The element radium has a first ionisation energy of 509 kJ/mol. Actinium has a first ionisation energy of 519 kJ/mol. The measured first ionisation energy of neodymium is 533 kJ/mol. The first ionisation energy of the thulium atom is 597 kJ/mol.